Calculated properties

La2SnO2S3 (Pnma, No. 62)
functional: DFT (r2SCAN)
field gradient Vzz (La): 10.9 ×10²¹ V/m²
field gradient's asymmetry (La): 0.06
quadrupole coupling size (La): 54.4 MHz
highest NQR line (La): 11.6 MHz
field gradient Vzz (Sn): -17.2 ×10²¹ V/m²
field gradient's asymmetry (Sn): 0.40

ZnBeTe2 (Pna21, No. 33)
functional: hybrid DFT (HSE06)
electronic permittivity: 7.05
refractive index: 2.65
birefringence: 0.043
reflectance below the gap: 0.205
electronic polarisability: 16.0 Å³ per formula unit

Rb2CeAg2Se4 (C2/m)
functional: r²SCAN+rVV10
shear modulus: 18.6 GPa
Young's modulus: 47.4 GPa
Poisson ratio: 0.28
density: 5.56 g/cm³
hydrostatic bulk modulus: 35.1 GPa
universal anisotropy index: 0.28

2H-WSe2, under uniaxial strain of +1% in the [11-20] direction
functional: GFN1-xTB (tight binding)
energy relative to the unstrained cell: 1.021 meV/atom
uniaxial stress, positive in tension: 1.708 GPa

PdCuSb4 (P21/c, No. 14)
functional: DFT (r2SCAN)
resistivity times mean free path along worst axis: 17.4 ×10⁻¹⁶ Ω m²

Mn4SnO8 (C2/m, No. 12)
functional: r²SCAN+U and HSE06
static dielectric constant: 12

CsAcMo2O7 (P4/mmm, No. 123)
functional: r²SCAN+U shifted to the HSE06 gap
refractive index at 589 nm (across c): 2.36
refractive index at 589 nm (along c): 2.33

Sr2YCo2GaO7 (Ima2)
functional: r²SCAN+U
electron density of states mass: 0.73 m_e
effective density of conduction states at 300 K: 1.6e+19 per cm³
distance to the next conduction band of its spin: 0.00 eV
hole mass: 1.4 m_e
hole density of states mass: 3.6 m_e
effective density of valence states at 300 K: 1.7e+20 per cm³

Be2PtBr8 (C2/m, No. 12)
functional: r²SCAN+rVV10 shifted to the HSE06 gap
computed onset above band gap: 0.09 eV
onset of direct absorption at 10 per μm: 2.51 eV
direct absorption at 589 nm: 0.00 per μm
efficiency of an ideal solar cell 0.5 μm thick by direct absorption: 14.8 %

Ba4PbO5 (I4, No. 79), +2% equibiaxial strain in (001)
functional: PET-OMat-S (machine-learned potential)
energy relative to the unstrained cell: 6.392 meV/atom
mean in-plane stress, positive in tension: 2.261 GPa

Fe7Co8Sn (I4/mmm, No. 139)
functional: r²SCAN+DMFT at 600 K with a fixed double counting
magnetic ions' share of the states at the poorer edge of the gap by DMFT, taken as 0 if there is no gap or a wide band sets it: 0.00 %
mean lasting moment of the Fe atoms by DMFT: 2.45 μB

tetragonal BaTiO3 (P4mm, No. 99), Hf atom occupying a Ba lattice site
functional: DD-RSH-CAM
remark: further charges may be stable; By its imaginary polar vibration the perfect crystal would distort at 0 K, and these numbers are for the undistorted form
emission width at 300 K (hole capture at charge +1): 0.77 eV

BiAsS3 (Pnma, No. 62), hole transport
functional: r²SCAN with spin–orbit coupling
remark: The undoped crystal's own electrons and holes change the coefficient by 10 μV/K or more up to 10¹⁹ per cm³ at 900 K, and the second set's often at heavier doping and lower temperature too. Those values hang on the gap, and on giving electrons and holes the same relaxation time. r2SCAN usually makes a gap too narrow. HSE06 gives these bands a gap of 1.29 eV
Seebeck coefficient at 900 K (doping 1e+19 per cm³): 525 μV/K
Seebeck coefficient at 900 K (doping 1e+20 per cm³): 352 μV/K
Seebeck coefficient at 900 K (doping 1e+21 per cm³): 160 μV/K

Sr2Cu2CoO2S2 (I4/mmm, No. 139)
functional: DFT-PBEsol
density of states within about 0.2 eV of the Fermi level: 0.378 states/eV per atom
spin polarisation near the Fermi level: -68.17 %
largest spin moment on one atom: 1.588 μB
measured: ordered moment 3.81 μB (for Co, powder neutron diffraction)

melt-quenched amorphous Hf-Zr-Nb-O (cation ratio Hf:Zr:Nb = 70:19:11)
functional: r²SCAN+rVV10
remark: a learned potential made the glass; this method failed its lab check; its conductivities tend to be low
Allen-Feldman thermal conductivity (100 K): 0.427 W/(m K)
Allen-Feldman thermal conductivity (150 K): 0.598 W/(m K)
Allen-Feldman thermal conductivity (200 K): 0.728 W/(m K)
Allen-Feldman thermal conductivity (250 K): 0.824 W/(m K)
Allen-Feldman thermal conductivity (400 K): 0.978 W/(m K)
Allen-Feldman thermal conductivity (500 K): 1.03 W/(m K)

TaMo2B2 (P4/mbm)
functional: DFT (r2SCAN)
elastic constant (C11): 574 GPa
elastic constant (C12): 152 GPa
elastic constant (C13): 173 GPa
elastic constant (C33): 542 GPa
elastic constant (C44): 188 GPa
elastic constant (C66): 154 GPa